Calculated properties

| compound | space group | case | lab value | theory | remark | result |
|---|---|---|---|---|---|---|
| Ti4SnP2S | P-6m2 | - | - | r²SCAN | - | width of hyperbolic range 0.00 eV; mean interband ε2 from 800 to 2500 nm 36 |
| R-3m Ba3P2O8(0001) on R-3c Al2O3(0001) | - | - | - | r²SCAN+rVV10 with HSE06 band edges | - | valence offset (film less substrate) 0.14 eV; conduction offset (film less substrate) -1.00 eV |
| Pd8GaSb2 | Immm | - | - | r²SCAN | - | resistivity times mean free path along worst axis 22.5 ×10⁻¹⁶ Ω m² |
| SnHg3S4 | P-43m | - | - | DFT-LDA | - | formation energy -0.22 eV per atom |
| Hf2SnC MAX phase | P63/mmc | interstitial He | - | r²SCAN | - | binding energy of one added He atom -3.16 eV; volume that one added He atom takes up 6.4 Å³; change of the cell's net moment with one He atom added 0.00 μB |
| Mg3Si4(BF4)6F16 | P-3 | gap: G0W0, wavelength: 150, thickness: 500 | - | r²SCAN with independent particles and G0W0's gap | - | spread of the onset of absorption between polarisations 0.54 eV; absorption coefficient at 150 nm 0.00 per μm; limiting solar efficiency of a film 500 nm thick 0.0 %; electronic permittivity by independent particles 1.61; Abbe number 221.4 |
| AmTiSbO6 | P312 | - | - | r²SCAN | - | quadrupole coupling size (Sb) 29.4 MHz; highest NQR line (Sb) 8.83 MHz; field gradient Vzz (O) 6.27 ×10²¹ V/m²; field gradient's asymmetry (O) 0.54; quadrupole coupling size (O) 3.88 MHz; highest NQR line (O) 1.11 MHz |
| CaPdO3 | P6322 | - | - | r²SCAN | - | nearest neighbours (Pd–O) 2.01 Å; nearest neighbours (Ca–O) 2.38 Å |
| sarabauite CaSb10O10S6 | - | - | density = 4.99 g/cm³ (sarabauite, X-ray density from cell) | r²SCAN | - | shear modulus 14.3 GPa; Young's modulus 36.6 GPa; Poisson ratio 0.28; density 4.81 g/cm³; hydrostatic bulk modulus 27.2 GPa; universal anisotropy index 0.81 |
| RbSr2I5 | I4/mcm | - | - | GGA-PBEsol | - | volume 39.2 Å³ per atom |
| CuZn(110) bonded to Sr-terminated SrHfO3(101) (orthorhombic perovskite type) | - | - | - | r²SCAN+rVV10 with HSE06 band edges | - | electron barrier 2.48 eV |
| ZrPdGe | Pnma | - | - | r²SCAN + SOC | The undoped crystal's own electrons and holes change the coefficient by 10 μV/K or more up to 10²⁰ per cm³ at 300 K, up to 10²¹ at 600 K and up to 10²¹ at 900 K, and the second set's often at heavier doping and lower temperature too. Those values, of which some even have their sign reversed, hang on the overlap, and on giving electrons and holes the same relaxation time. HSE06 gives these bands no gap | undoped conductivity over relaxation time (c, 300 K) 13 ×10¹⁸ per Ω m s; undoped conductivity over relaxation time (c, 600 K) 18 ×10¹⁸ per Ω m s; undoped conductivity over relaxation time (c, 900 K) 26 ×10¹⁸ per Ω m s |
| In2GaN3 | P3m1 | - | - | SCAN | - | calculated smallest direct gap 0.151 eV |
| hexagonal H4NF | - | 6 GPa | - | r²SCAN | - | calculated band gap 6.81 eV |
| V2AsN | P63/mmc | - | - | r²SCAN | - | interband ε2 (0.5 eV) 52; interband ε2 (0.75 eV) 44; interband ε2 (1 eV) 30; interband ε2 (1.25 eV) 37; interband ε2 (1.5 eV) 36; interband ε2 (2 eV) 27 |
| spinel Mg2SiO4 | - | H in an interstitial position | - | r²SCAN with HSE06 band edges | - | transition level above valence band (+1/-1) 4.89 eV; transition level below conduction band (+1/-1) 2.09 eV |
| CaMn2P2 | P-3m1 | [0001] axis strained uniaxially by +0.75% | CaMn2P2 (P-3m1): ordered moment = 4.2 μB (for Mn, give or take 0.5, at a low temperature, by neutron diffraction, on a single crystal) | DFT-LDA | - | density of states within about 0.2 eV of the Fermi level 0.735 states/eV per atom; spin polarisation near the Fermi level 11.65 %; largest spin moment on one atom 1.967 μB |
| GaAlP2 | P-4m2 | Ga vacancy, at the allowed chemical potentials that minimize its formation energy | - | r²SCAN with HSE06 band edges | further charges may be stable | formation energy with Fermi level at valence band top (charge -3) 7.51 eV |
| La3Cu2In4 | C2/m | - | - | r²SCAN | - | magnetisation 0.032 T; spin polarisation at Fermi level 37 % |
| A15 V3Al | - | [110] axis strained uniaxially by +1.5% | - | GGA-PBEsol | - | density 5.555 g/cm³; mean distance to the nearest neighbour 2.378 Å; shortest distance from V to its first shell of neighbours 2.272 Å; longest distance from V to its first shell of neighbours 2.969 Å; mean transverse strain -0.637 % |
| BeCdSi2As4 | I-4 | (110) face | - | r²SCAN | - | surface energy 0.74 J/m² |
| Ba2ZnIn | - | (110) film, about 14 Å thick, with Y for the outermost Ba | - | GGA-PBEsol | - | work function 3.53 eV |
| antiperovskite Sr3PbO | - | - | volume = 27.32 Å³/atom (diffraction) | DFT-LDA | - | volume 25.8 Å³ per atom |
| CsBaMg2F7 | P4/mmm | - | - | r²SCAN | - | hole mass (in the ab plane) 4.8 m_e |